Computed values

Crystal & Space group & Case & Method & Remark & Result & experiment \\
\hline
Ba5In4Te4S7 & Imm2 & - & vdW-DF3-opt2 & - & lattice constant a 4.384 Å; b 38.954 Å; cell length c 7.334 Å & a = 4.376, b = 39.11, c = 7.345 Å (293 K, diffraction, on the paper's own axes) \\
intermetallic NbAu6Ag & C2/m & -2.4% uniaxial deformation along [001] & DFT (r2SCAN) & - & lattice constant a 9.097 Å; b 4.191 Å; cell length c 8.154 Å; mass density 16.50 g/cm^3; avg. NN distance r_NN 2.853 Å; min. Ag–1NN distance 2.886 Å & - \\
lanthanum platinum indium silicide (La2Pt3InSi4) & C222 & As replacing Si (AsSi) (site 3 of 3), 1 of 12 replaced & DFT (r2SCAN) & - & lattice constant a 6.104 Å; b 6.103 Å; cell length c 10.35 Å; average distance from the impurity site to the 5 nearest atoms 2.793 Å; change in cell volume per atom 1.107 % & - \\
titanium tantalum carbide (TiTaC2) & R-3m & - & DFT (r2SCAN) & - & lattice constant a 3.117 Å; cell length c 60.80 Å & - \\
sodium thallium aluminum fluoride (NaTl2AlF6) & Fm-3m & Hg replacing Tl (HgTl), 1 of 8 replaced & hybrid DFT (HSE06) & - & lattice constant a 8.395 Å; average distance from the impurity site to the 12 nearest atoms 2.960 Å; change in cell volume per atom -0.736 % & - \\
cobalt nitride (Co6N) & P-31m & FM & DFT-PBEsol & - & lattice constant a 4.367 Å; cell length c 4.146 Å; mass density 8.915 g/cm^3; avg. NN distance r_NN 1.840 Å & - \\
intermetallic Au3AgZn4 & R-3m & - & DFT (r2SCAN) & - & lattice constant a 4.449 Å; cell length c 21.82 Å; mass density 12.79 g/cm^3; avg. NN distance r_NN 2.695 Å; minimum distance between any two atoms 2.679 Å & - \\
CsOH & Cmc21 & - & DFT-PBEsol & - & lattice constant a 4.304 Å; b 11.115 Å; cell length c 4.385 Å & - \\
InBP2 & P3m1 & +1.5% equibiaxial strain in (0001) & DFT (r2SCAN) & - & lattice constant a 3.700 Å; cell length c 12.56 Å; mass density 4.183 g/cm^3; avg. NN distance r_NN 2.178 Å; min. P–1NN distance 1.955 Å; largest P–ligand distance in the first coordination shell 2.477 Å & - \\
Rb3AuBr2 & I4/mmm & Cs substituting for Rb (next to 4 Au and 2 Br), 1 in 15 & DFT (r2SCAN) & - & lattice constant a 4.919 Å; cell length c 20.92 Å; average distance from the impurity site to the 6 nearest atoms 3.561 Å; change in cell volume per atom 0.945 % & - \\
NdOI & P4/nmm & - & rVV10 & - & lattice constant a 4.103 Å; cell length c 9.070 Å; mass density 6.247 g/cm^3; avg. NN distance r_NN 2.720 Å & a = 4.051, c = 9.172 Å \\
MoCuO4-III & - & Ru replacing Cu (RuCu), 1 of 4 replaced & DFT-PBEsol & not the ground state & lattice constant a 4.576 Å; b 4.908 Å; cell length c 5.664 Å; average distance from the impurity site to the 4 nearest atoms 1.964 Å; change in cell volume per atom -3.517 % & - \\
intermetallic Pd5Ag & C2/m & +1% equibiaxial strain in (001) & DFT (r2SCAN) & - & lattice constant a 4.883 Å; b 8.423 Å; cell length c 4.809 Å; mass density 11.47 g/cm^3; avg. NN distance r_NN 2.765 Å; min. Pd–1NN distance 2.765 Å & - \\
intermetallic TiNi6Zn & P-6m2 & - & DFT-PBEsol & - & lattice constant a 5.038 Å; cell length c 4.044 Å; mass density 8.694 g/cm^3; avg. NN distance r_NN 2.477 Å & - \\
Nb3TiCN3 & Pm-3m & - & DFT (r2SCAN) & - & lattice constant a 4.393 Å; mass density 7.455 g/cm^3; avg. NN distance r_NN 2.196 Å & - \\
jalpaite (CuAg3S2) & - & - & revTPSS & - & lattice constant a 8.101 Å; cell length c 12.615 Å & a = 8.633, c = 11.743 Å (jalpaite) \\
intermetallic Ca2Ir2Al & Immm & -1.5% uniaxial deformation along [001] & DFT (r2SCAN) & - & lattice constant a 3.979 Å; b 5.711 Å; cell length c 8.934 Å; mass density 8.041 g/cm^3; avg. NN distance r_NN 2.713 Å; min. Ir–1NN distance 2.522 Å & - \\
AlGa2N2P & P3m1 & - & DFT-PBEsol & - & lattice constant a 3.349 Å; cell length c 8.488 Å & - \\
AsSeCl & C2/m & - & rVV10 & - & lattice constant a 12.50 Å; b 3.786 Å; cell length c 6.575 Å; mass density 4.136 g/cm^3; avg. NN distance r_NN 2.660 Å; mean interatomic distance between selenium and its 3 nearest neighbouring atoms 2.609 Å & - \\
intermetallic Ti3Ru4Zn & R-3m & - & DFT (r2SCAN) & - & lattice constant a 4.321 Å; cell length c 20.91 Å; mass density 9.037 g/cm^3; avg. NN distance r_NN 2.583 Å; minimum distance between any two atoms 2.543 Å & - \\
calcium oxide (CaO) & P63/mmc & - & hybrid DFT (HSE06) & - & lattice constant a 3.984 Å; cell length c 4.771 Å; mass density 2.840 g/cm^3; avg. NN distance r_NN 2.300 Å; minimum distance between any two atoms 2.300 Å & CaO (lime, Fm-3m): density 3.37 g/cm³ \\
thulium cadmium sulfide (Tm2CdS4) & Fd-3m & - & DFT-PBEsol & - & lattice constant a 11.017 Å & a = 11.085 Å (spinel) \\
gold sulfide (Au2S) & Pn-3m & under 2 GPa & hybrid DFT (HSE06) & - & lattice constant a 5.258 Å; mass density 9.733 g/cm^3; avg. NN distance r_NN 2.277 Å; min. S–1NN distance 2.277 Å; largest S–ligand distance in the first coordination shell 2.277 Å; (V − V_0)/V_0 -2.580 % & Au2S (Cu2O type, Pn-3m) at ambient pressure: a = 5.02 Å (metastable compound); Au2S (cubic, Pn-3m) at ambient pressure: density 11 g/cm³ (298 K) \\
intermetallic Rh2VSn & I4/mmm & - & optB88-vdW & - & lattice constant a 4.078 Å; cell length c 7.391 Å & a = 4.062, c = 7.291 Å (diffraction) \\